## NaF5 in I41/amd, at 20 GPa
MACE-MPA-0 (machine-learned potential) results
average volume per atom: 10.3 Å3/atom

## trigonal hafnium palladium oxide (HfPd₂O₆) in P3̄1m, no. 162
r2SCAN+rVV10 results
average volume per atom: 11.1 Å3/atom

## trigonal Rb₁₁Na₆MoBi₅Cl in P31m, no. 157
r2SCAN+rVV10 results
average volume per atom: 43.4 Å3/atom

## cubic holmium lead nitride (Ho₃PbN) in Pm3̄m, no. 221
r2SCAN results
average volume per atom: 21.7 Å3/atom

## wurtzite GaP, -0.8% uniaxial strain along [11-20]
r2SCAN results
average volume per atom: 20.1 Å3/atom
experiment: unstrained GaP (F-43m): volume 20.24 Å³/atom (diffraction)

## hexagonal Y-Mg-Ag-Au compound Y₃Mg₃AgAu₂ in P6̄2m, no. 189
r2SCAN results
average volume per atom: 22.9 Å3/atom

## natisite-type Na₂TiGeO₅
HSE06 results
average volume per atom: 12.7 Å3/atom
experiment: volume 13.74 Å³/atom (diffraction)

## monoclinic cadmium yttrium selenide (CdY₄Se₇) in Cm, no. 8
LDA results
average volume per atom: 24.1 Å3/atom

## tetragonal cesium copper bromide (Cs₂CuBr₅) in I4mm, no. 107
r2SCAN+rVV10 results
average volume per atom: 35.5 Å3/atom

## tetragonal BaYSe₂F in P4/mmm, no. 123
BEEF-vdW results
average volume per atom: 28.0 Å3/atom

## wurtzite InAs in P63mc, -1.5% biaxial strain in the (0001) plane
BEEF-vdW results
average volume per atom: 29.6 Å3/atom
experiment: unstrained InAs (F-43m): volume 27.79 Å³/atom (diffraction)

## tetragonal Y-Ga-Al compound YGa₅Al in P4/mmm, no. 123
r2SCAN results
average volume per atom: 19.2 Å3/atom

## UBr4F in I4/m
r2SCAN+rVV10 results
average volume per atom: 31.9 Å3/atom

## monoclinic K₃AgBr₃I in Cm, no. 8
HSE06 results
average volume per atom: 37.3 Å3/atom

## trigonal cesium thulium tin chloride (CsTmSnCl₆) in P312, no. 149
r2SCAN+rVV10 results
average volume per atom: 35.9 Å3/atom

## monoclinic rubidium lithium thorium oxide (Rb₂Li₂ThO₄) in C2/m, no. 12, +2.25% biaxial strain in the (010) plane
r2SCAN results
average volume per atom: 16.8 Å3/atom

## tetragonal Ti-V compound TiV₂ in I4/mmm, no. 139
AM05 results
average volume per atom: 14.2 Å3/atom

## monoclinic lanthanum ruthenium fluoride (LaRuF₇) in P2₁/c, no. 14
r2SCAN+rVV10 results
average volume per atom: 15.5 Å3/atom

## triclinic C₁₂H₁₀Br₃N₃O₂ in P1̄, no. 2
r2SCAN+rVV10 results
average volume per atom: 11.4 Å3/atom

## orthorhombic manganese iron indium oxide (MnFe₃In₄O₁₂) in Pmma, no. 51
r2SCAN+U+rVV10 results
average volume per atom: 11.7 Å3/atom

## Ba2ZnTe2F2 in P-4m2
r2SCAN+rVV10 results
average volume per atom: 26.3 Å3/atom

## monoclinic Pb₆(Te₂O₆)(TeO₃)₂Br₄ in C2/m, no. 12
r2SCAN results
average volume per atom: 20.1 Å3/atom
experiment: volume 19.83 Å³/atom (296 K, diffraction)

## orthorhombic CdAsP in I2₁2₁2₁, no. 24
vdW-DF3-opt2 results
average volume per atom: 23.8 Å3/atom

## RbSc4Zr3N8 in C2/m
r2SCAN results
average volume per atom: 12.7 Å3/atom